Laboratory data

According to lab measurements, NdCrO3 (Pm-3m, Z = 1, diffraction) has a unit cell volume of 58.86 Å³. According to lab measurements, CeIrSi3 (I4mm, Z = 2) has a unit cell volume of 175.6 Å³. According to lab measurements, ZrSe2 (CdI2 type, P-3m1, 3 atoms per cell) has a unit cell volume of 75.58 Å³. According to lab measurements, AlPt (FeSi type, P213, 8 atoms per cell, powder XRD with LaB6 standard) has a unit cell volume of 115 Å³. In the laboratory, Ca2Al9Ir3 (Cmcm, Z = 4, 293 K, diffraction) shows a unit cell volume of 944.9 Å³. According to lab measurements, H8C5SN2 (Cmcm, 64 atoms per cell, 296 K, diffraction) has a unit cell volume of 647 Å³. According to lab measurements, InCuPO5 (Pnma, Z = 4, diffraction) has a unit cell volume of 374 Å³. According to lab measurements, Al8C3N4 (R-3m, hexagonal axes, Z = 3, diffraction) has a unit cell volume of 491.7 Å³. According to lab measurements, Re2P (Pnma, 12 atoms per cell, diffraction) has a unit cell volume of 163.5 Å³. According to lab measurements, ZnK2(CN)4 (spinel, Fd-3m, 88 atoms per cell) has a unit cell volume of 1972 Å³. In the laboratory, NaNi4(CO3)3(OH)3(H2O)3 (kambaldaite, P63, 64 atoms per cell) shows a unit cell volume of 562.2 Å³. According to lab measurements, Eu2Ti2O7 (Fd-3m, Z = 8, 293 K, diffraction) has a unit cell volume of 1063 Å³.